First-principles data

Crystal; Symmetry; Case; Theory; Remark; Result; measured
TaNb2Ru8Co; Cm; -1% biaxial strain in the (001) plane; r²SCAN; -; "a-axis length 9.334 Å; cell parameter along the b axis 5.396 Å; unit-cell parameter c 6.713 Å; density 12.12 g/cc; average nearest-neighbor distance 2.683 Å; minimum first-shell distance around Ru 2.669 Å"; -
barium gold aluminum arsenide Ba2Au3Al4As; No. 115; -; r²SCAN; -; "a-axis length 4.651 Å; unit-cell parameter c 10.51 Å; density 7.659 g/cc; average nearest-neighbor distance 2.819 Å; average bond length from Ba to its 18 closest atoms 3.572 Å"; -
lillianite Pb3Bi2S6; -; -; PBE0; it relaxed far from the starting structure; "a-axis length 4.103 Å; cell parameter along the b axis 13.520 Å; unit-cell parameter c 20.777 Å"; a = 4.09, b = 13.58, c = 20.51 Å (diffraction, on the paper's own axes)
MoWCoNi2Si4; No. 5; -; r²SCAN; -; "a-axis length 6.686 Å; cell parameter along the b axis 12.16 Å; unit-cell parameter c 6.688 Å; density 7.551 g/cc; average nearest-neighbor distance 2.331 Å; β (conventional cell) 113.1 deg"; -
sodium indium antimonide Na3InSb2; No. 14; Sn incorporated on the Sb sublattice (site 3 of 4), substitution level 1/16; r²SCAN; -; "a-axis length 10.41 Å; cell parameter along the b axis 8.004 Å; unit-cell parameter c 16.55 Å; mean dopant-site bond length (CN = 9) 3.248 Å; per-atom volume change ΔV/V0 0.280 %"; -
SrZrSi2O7; No. 5; ε_biax = +1% in the (001) plane; r²SCAN; -; "a-axis length 7.105 Å; cell parameter along the b axis 8.846 Å; unit-cell parameter c 4.639 Å; density 4.018 g/cc; average nearest-neighbor distance 1.738 Å; minimum first-shell distance around Zr 2.071 Å"; -
Fe-Co-Ni compound FeCoNi3; No. 160; -; GGA-PBEsol; -; "a-axis length 2.454 Å; unit-cell parameter c 30.25 Å; density 9.184 g/cc; average nearest-neighbor distance 2.448 Å; average bond length from Ni to its 12 closest atoms 2.460 Å"; -
CFN; No. 44; -; r2SCAN+D3(BJ); -; "a-axis length 4.147 Å; unit-cell parameter c 5.347 Å; density 1.562 g/cc; average nearest-neighbor distance 1.187 Å; minimum first-shell distance around N 1.156 Å; d_max from N to its first coordination shell 1.156 Å"; -
YMn2O6; P-31m; V substituting for Mn, 1 in 6; r²SCAN; -; "a-axis length 4.896 Å; unit-cell parameter c 4.861 Å; mean dopant-site bond length (CN = 6) 1.863 Å; per-atom volume change ΔV/V0 0.399 %"; -
Cu2B2S3Se; C2; -1% biaxial strain in the (001) plane; r²SCAN; -; "a-axis length 10.33 Å; cell parameter along the b axis 4.963 Å; unit-cell parameter c 5.148 Å; density 4.624 g/cc; average nearest-neighbor distance 2.032 Å; minimum first-shell distance around Cu 2.247 Å"; -
La-Zn-Al compound La2Zn3Al6; No. 157; Hf incorporated on the La sublattice, substitution level 1/6; r²SCAN; -; "a-axis length 7.708 Å; unit-cell parameter c 4.194 Å; mean dopant-site bond length (CN = 15) 3.235 Å; per-atom volume change ΔV/V0 -2.791 %"; -
cesium dysprosium zinc telluride CsDyZnTe3; No. 63; -; r2SCAN+D3; -; "a-axis length 4.377 Å; cell parameter along the b axis 16.798 Å; unit-cell parameter c 11.610 Å"; a = 4.384, b = 16.709, c = 11.619 Å (153 K, diffraction, on the paper's own axes)